crystal; space group; system; experiment; functional; remark; cell volume per atom [A^3/atom]
ScBi3As4O16; P2; -; -; r2SCAN; -; 12.5
BC8 Si; -; uniaxial strain ∥ [111]: +2.4%; unstrained Si (Ia-3): volume 18.26 Å³/atom (diffraction); PET-MAD-S 1.6 (machine-learned potential); -; 18.6
SnCdZn5O7; R3m; -; -; MACE-MPA-0 (machine-learned potential); -; 13.7
HfGeH; C2/m; -; -; r2SCAN; -; 13.7
GeMoO2; P2/c; -; -; r²SCAN+U; -; 13.5
TiSiO4; I-4m2; -; -; r2SCAN; -; 10.0
Cs3Ho2YS6; C2/m; -; -; r²SCAN+rVV10; -; 28.4
ZnTe; P6_3/mmc; -; ZnTe (F-43m): volume 28.08 Å³/atom (diffraction); r²SCAN+SOC; -; 23.7
Ti3Pd5; P4/mmm; -; -; SevenNet-l3i5 (machine-learned potential); -; 15.7
Zr3Ir2Sn3; P-62m; -; -; r2SCAN; -; 20.2
ordered In0.75Al0.25P; I-42m; -; -; LDA; -; 23.4
Ti5Ta; P-62m; -; -; PET-OMat-S (machine-learned potential); -; 17.4
BaMoSe3; P6_3/mmc; P = 2 GPa; -; MACE-MPA-0 (machine-learned potential); -; 24.4
WFeRu6; P4/mmm; -; -; r2SCAN; not the ground state; 13.7
ScRuZn5; P4/mmm; +1.2% biaxial strain in the (001) plane; -; r2SCAN; -; 16.7
B8 AlAs; -; uniaxial strain ∥ [0001]: +1%; unstrained AlAs (F-43m): volume 22.67 Å³/atom (diffraction); r2SCAN; -; 18.1
Li7FeO5F; P1; -; -; r²SCAN+U; -; 9.8
BaBe8As2P4; I-4m2; -; -; r²SCAN+rVV10; -; 15.1
VMo2Cr; Cmme; -; -; r2SCAN; -; 14.4
ordered Ba0.75Ca0.25O; R-3m; -; -; HSE06; -; 19.2
Ni2Pt; P-3m1; -; -; PBEsol; -; 12.3
ReIr; Pmma; -; -; r2SCAN; -; 14.3
LiSrN; P4_2/mmc; -; -; rev-vdW-DF2; -; 17.9
Nd2PdPtO5; P2/m; -; -; r2SCAN; -; 13.6
Sc3SbTe3; Pm-3m; -; -; r²SCAN+rVV10; -; 28.0
Sc4PdNi2Cu; R-3m; -; -; PBEsol; -; 16.1
NiSc7I12; R-3; -; -; r²SCAN+rVV10; -; 32.0
CuMnBr6; C2/m; -; -; r²SCAN+U+rVV10; -; 27.3
SnWO5; P2_1/c; -; -; r²SCAN+rVV10; -; 11.8
AmZnSbO; P4/nmm; -; -; r2SCAN; -; 20.8
Mn2SnO6; Pnma; -; -; r²SCAN+U; -; 11.1
ThMn2Ge2; I4/mmm; -; -; r2SCAN; -; 18.9